{"formula": "Sr2HfSnO6", "sg": "P2_1/c", "xc": "r²SCAN", "C_v(50 K) [J/(mol K)]": 39, "C_v(100 K) [J/(mol K)]": 99, "C_v(200 K) [J/(mol K)]": 169, "C_v(298 K) [J/(mol K)]": 202, "C_v(600 K) [J/(mol K)]": 235, "C_v(1000 K) [J/(mol K)]": 244}
{"formula": "rubidium hydroxide (RbOH)", "sg": "Cmc2_1", "xc": "r²SCAN", "C_v(50 K) [J/(mol K)]": 21.9, "C_v(100 K) [J/(mol K)]": 37.2, "C_v(200 K) [J/(mol K)]": 47.4, "C_v(298 K) [J/(mol K)]": 53.1, "C_v(600 K) [J/(mol K)]": 61.5, "C_v(1000 K) [J/(mol K)]": 65.7}
{"formula": "LaScPd4", "sg": "Cmcm", "xc": "r²SCAN", "E_hull [meV/atom]": 61, "cohesive energy (E_coh) [eV/atom]": 4.89, "DOS at E_F [per eV per atom]": 0.35, "unrenormalised electronic heat capacity coefficient [mJ/(mol K²)]": 4.98, "ρ [g/cc]": 8.83}
{"formula": "Ta2HfNbC2", "sg": "P-1", "xc": "PBEsol+DMFT", "Sommerfeld coefficient γ [mJ/(mol K²)]": 5.484}
{"formula": "CuMo6Se8", "sg": "R-3", "xc": "r²SCAN", "E_hull [meV/atom]": 62, "cohesive energy (E_coh) [eV/atom]": 4.40, "DOS at E_F [per eV per atom]": 0.66, "unrenormalised electronic heat capacity coefficient [mJ/(mol K²)]": 23.2, "ρ [g/cc]": 6.84}
{"formula": "CoAg2NiAl4", "sg": "Pmmm", "xc": "PBEsol+DMFT", "Sommerfeld coefficient γ [mJ/(mol K²)]": 9.416}
{"formula": "L21 Pd2HfAl", "xc": "r2SCAN, harmonic, at constant volume", "constant-volume heat capacity at 298 K (r2SCAN, harmonic approximation) [J/(mol K)]": 95.6}
{"formula": "LaPdPtIn", "sg": "P-3m1", "xc": "r²SCAN", "E_hull [meV/atom]": 17, "cohesive energy (E_coh) [eV/atom]": 4.98, "DOS at E_F [per eV per atom]": 0.48, "unrenormalised electronic heat capacity coefficient [mJ/(mol K²)]": 4.56, "ρ [g/cc]": 10.43, "DFT+SOC formation energy [eV/atom]": -0.930}
{"formula": "YCoNi2Ga4", "sg": "R-3m", "xc": "r²SCAN", "E_hull [meV/atom]": 59, "cohesive energy (E_coh) [eV/atom]": 4.14, "DOS at E_F [per eV per atom]": 0.42, "unrenormalised electronic heat capacity coefficient [mJ/(mol K²)]": 8.00, "ρ [g/cc]": 7.51}
{"formula": "NaPb2AcSe4", "sg": "I4/mmm", "xc": "r2SCAN+rVV10", "C_v(50 K) [J/(mol K)]": 112.0, "C_v(100 K) [J/(mol K)]": 167.2, "C_v(200 K) [J/(mol K)]": 190.4, "C_v(298 K) [J/(mol K)]": 195.2, "C_v(600 K) [J/(mol K)]": 198.4, "C_v(1000 K) [J/(mol K)]": 199.2}
{"formula": "ScCo4Ge6", "sg": "I-42m", "xc": "PBEsol+DMFT at 600 K with a fixed double counting", "spectral weight on magnetic ions normalised to the total at the poorer edge of the DMFT energy gap, assigned 0 if there is no gap or a broad band sets it [%]": 0.00, "electronic heat capacity coefficient by DMFT [mJ/(mol K²)]": 13.8}
{"formula": "Pt4Rh6LiAu", "sg": "I4/mmm", "xc": "PBEsol+DMFT", "Sommerfeld coefficient γ [mJ/(mol K²)]": 49.43}
{"formula": "RbRuIrAs2", "sg": "I-4m2", "xc": "r²SCAN", "E_hull [meV/atom]": 0.0, "cohesive energy (E_coh) [eV/atom]": 4.55, "DOS at E_F [per eV per atom]": 0.23, "unrenormalised electronic heat capacity coefficient [mJ/(mol K²)]": 2.70, "ρ [g/cc]": 7.65, "DFT+SOC formation energy [eV/atom]": -0.557}
{"formula": "SrZnIn6", "sg": "P4/mmm", "xc": "r²SCAN", "E_hull [meV/atom]": 20, "cohesive energy (E_coh) [eV/atom]": 2.46, "DOS at E_F [per eV per atom]": 0.28, "unrenormalised electronic heat capacity coefficient [mJ/(mol K²)]": 5.28, "ρ [g/cc]": 6.45}
{"formula": "ScPdGa", "sg": "Pnma", "xc": "r²SCAN", "E_hull [meV/atom]": 0.0, "cohesive energy (E_coh) [eV/atom]": 4.55, "DOS at E_F [per eV per atom]": 0.45, "unrenormalised electronic heat capacity coefficient [mJ/(mol K²)]": 3.21, "ρ [g/cc]": 7.10}
{"formula": "Mg2Pd2Sn", "sg": "P4/mbm", "xc": "r²SCAN", "E_hull [meV/atom]": 64, "cohesive energy (E_coh) [eV/atom]": 3.53, "DOS at E_F [per eV per atom]": 0.31, "unrenormalised electronic heat capacity coefficient [mJ/(mol K²)]": 3.70, "ρ [g/cc]": 7.06, "DFT+SOC formation energy [eV/atom]": -0.551}
{"formula": "LaMgNi10", "sg": "Pmmm", "xc": "r²SCAN", "E_hull [meV/atom]": 58, "cohesive energy (E_coh) [eV/atom]": 4.45, "DOS at E_F [per eV per atom]": 0.80, "unrenormalised electronic heat capacity coefficient [mJ/(mol K²)]": 22.6, "ρ [g/cc]": 7.84}
{"formula": "Sr2Ca6PtAg", "sg": "Fm-3m", "xc": "r²SCAN", "E_hull [meV/atom]": 37, "cohesive energy (E_coh) [eV/atom]": 2.76, "DOS at E_F [per eV per atom]": 0.61, "unrenormalised electronic heat capacity coefficient [mJ/(mol K²)]": 14.5, "ρ [g/cc]": 3.01, "DFT+SOC formation energy [eV/atom]": -0.284}
{"formula": "Pd13In9", "sg": "C2/m", "xc": "r²SCAN", "E_hull [meV/atom]": 0.0, "cohesive energy (E_coh) [eV/atom]": 3.99, "DOS at E_F [per eV per atom]": 0.36, "unrenormalised electronic heat capacity coefficient [mJ/(mol K²)]": 18.5, "ρ [g/cc]": 10.47}
{"formula": "VRuO4", "sg": "Cmmm", "xc": "PBEsol+DMFT", "Sommerfeld coefficient γ [mJ/(mol K²)]": 13.704}
{"formula": "HfNi2Si2", "sg": "I4/mmm", "case": "-2% uniaxial strain along [001]", "xc": "PBEsol+DMFT", "Sommerfeld coefficient γ [mJ/(mol K²)]": 5.575}
{"formula": "SrLa2SnO6", "sg": "R-3", "xc": "r²SCAN", "C_v(50 K) [J/(mol K)]": 45, "C_v(100 K) [J/(mol K)]": 104, "C_v(200 K) [J/(mol K)]": 175, "C_v(298 K) [J/(mol K)]": 208, "C_v(600 K) [J/(mol K)]": 237, "C_v(1000 K) [J/(mol K)]": 245}
{"formula": "Ti6Sn5", "sg": "Immm", "expt.": "Ti6Sn5 (P63/mmc): Sommerfeld coefficient = 40 mJ/(mol K²) (at a low temperature, from the heat capacity)", "xc": "r²SCAN", "E_hull [meV/atom]": 26, "cohesive energy (E_coh) [eV/atom]": 4.41, "DOS at E_F [per eV per atom]": 0.67, "unrenormalised electronic heat capacity coefficient [mJ/(mol K²)]": 17.5, "ρ [g/cc]": 6.80, "DFT+SOC formation energy [eV/atom]": -0.371}
{"formula": "AgSe2", "sg": "Pnnm", "xc": "r²SCAN", "C_v(50 K) [J/(mol K)]": 37.8, "C_v(100 K) [J/(mol K)]": 58.5, "C_v(200 K) [J/(mol K)]": 69.6, "C_v(298 K) [J/(mol K)]": 72.3, "C_v(600 K) [J/(mol K)]": 74.1, "C_v(1000 K) [J/(mol K)]": 74.7}
{"formula": "Y8CuAg2", "sg": "C2/m", "xc": "r²SCAN", "E_hull [meV/atom]": 44, "cohesive energy (E_coh) [eV/atom]": 3.99, "DOS at E_F [per eV per atom]": 0.91, "unrenormalised electronic heat capacity coefficient [mJ/(mol K²)]": 23.6, "ρ [g/cc]": 5.44}
{"formula": "Ca2IrCu", "sg": "Amm2", "xc": "r²SCAN", "E_hull [meV/atom]": 74, "cohesive energy (E_coh) [eV/atom]": 4.04, "DOS at E_F [per eV per atom]": 0.37, "unrenormalised electronic heat capacity coefficient [mJ/(mol K²)]": 3.48, "ρ [g/cc]": 6.12, "DFT+SOC formation energy [eV/atom]": -0.230}
{"formula": "Ba3Se2S", "sg": "Immm", "xc": "r2SCAN+rVV10", "C_v(50 K) [J/(mol K)]": 73.8, "C_v(100 K) [J/(mol K)]": 120.6, "C_v(200 K) [J/(mol K)]": 141.6, "C_v(298 K) [J/(mol K)]": 145.8, "C_v(600 K) [J/(mol K)]": 148.8, "C_v(1000 K) [J/(mol K)]": 149.4}
{"formula": "TiTe", "sg": "P-6m2", "xc": "PBEsol+DMFT", "Sommerfeld coefficient γ [mJ/(mol K²)]": 1.414}
{"formula": "CsV(SO4)2", "sg": "P-3", "xc": "r2SCAN+U", "C_v(50 K) [J/(mol K)]": 47, "C_v(100 K) [J/(mol K)]": 95, "C_v(200 K) [J/(mol K)]": 156, "C_v(298 K) [J/(mol K)]": 196, "C_v(600 K) [J/(mol K)]": 257, "C_v(1000 K) [J/(mol K)]": 282}
{"formula": "B2 ruthenium aluminide (RuAl)", "sg": "Pm-3m", "xc": "r²SCAN", "C_v(50 K) [J/(mol K)]": 6.8, "C_v(100 K) [J/(mol K)]": 22.0, "C_v(200 K) [J/(mol K)]": 38.6, "C_v(298 K) [J/(mol K)]": 44.2, "C_v(600 K) [J/(mol K)]": 48.4, "C_v(1000 K) [J/(mol K)]": 49.4}
{"formula": "WRu2Si", "sg": "P4/mmm", "case": "(110) surface, 4.0 Å film", "xc": "PBEsol+DMFT", "Sommerfeld coefficient γ [mJ/(mol K²)]": 11.748}
{"formula": "Sn5TeS4", "sg": "C2/m", "xc": "r2SCAN+rVV10", "E_hull [meV/atom]": 90, "cohesive energy (E_coh) [eV/atom]": 3.60, "DOS at E_F [per eV per atom]": 0.003, "unrenormalised electronic heat capacity coefficient [mJ/(mol K²)]": 0.08, "ρ [g/cc]": 5.50, "DFT+SOC formation energy [eV/atom]": -0.372}